With MACE-MPA-0 (machine-learned potential), we obtain for MgNbC2 in P4/mmm a B0 of 208 GPa. With DFT (r2SCAN), we obtain for trigonal CaY3ScSi3 in P-31m a volume of 24.0 Å³ per atom. When Mg0.5Zn0.5O (alloy, P63mc) is measured, the band gap is 4.5 eV (film). With hybrid DFT (HSE06), we obtain for tetragonal ordered Mg0.5Zn0.5O in P4/mmm (+0.8% biaxial strain in the (110) plane) a calculated minimum direct band gap of 4.544 eV. Calculations on orthorhombic Ba2TiPbO6 in Amm2 with DFT (PBE) yield a calculated minimum direct band gap of 1.186 eV. With DFT (PBE), we obtain for monoclinic ordered LiSbSe1.5S0.5 in Pm a formation energy per atom of -0.62 eV atom⁻¹. Calculations on tetragonal ordered Cs0.5Rb0.5Cl in P4/mmm with DFT (PBEsol) yield a polycrystalline transverse sound velocity of 1.530 km/s and a ΘD (elastic) of 150.8 K. Calculations on monoclinic TlSe3Cl in P2/c with r2SCAN+rVV10 yield a magnetic moment of 0.00 Bohr magnetons per atom. Calculations on Heusler Co2ZrSn in Fm-3m (double counting: fixed, kelvin: 600) with PBEsol+DMFT at 600 K with a fixed double counting, paramagnetic yield a paramagnetic DMFT band gap of 0.0 eV, a mass enhancement m*/m from DFT+DMFT of 2.2, a Sommerfeld coefficient γ per formula unit from DMFT of 28.7 mJ/(mol K²), a largest screened local moment along one axis from paramagnetic DMFT of 0.6 μB and a largest single-axis instantaneous local moment from dynamical mean-field theory of 1.47 μB. Calculations on Cs2KScF6 in Fm-3m with r2SCAN, of the electrons alone yield an optical index n of 1.490 and a Δn of 0.000. Calculations on trigonal LiBaIrH6 in P3m1 with DFT (PBEsol) yield a formation energy per atom of -0.55 eV atom⁻¹. Calculations on BaCrH3 in Pm-3m with r2SCAN+rVV10 yield a magnetic moment of 0.91 Bohr magnetons per atom. Experimentally, ReSi (P213) has a band gap of 0 eV (FeSi type, a metal, no gap). Calculations on ReSi in P213 with DFT (r2SCAN) yield a calculated energy gap of 0.00 eV.